Experimental results

compound	unit-cell volume (lab-measured) [Å³]
LiAsO3 (R-3, hexagonal axes, 30 atoms per cell, diffraction)	284.5
Cs2HgCl4 (orthorhombic, Pnma, Z = 4, 300 K, powder XRD)	1003
In3Ir (Pnma, 16 atoms per cell, single crystal, 295 K, single-crystal X-ray diffraction)	329.3
Li2InAg (F-43m, Z = 4, X-ray powder diffraction)	284.9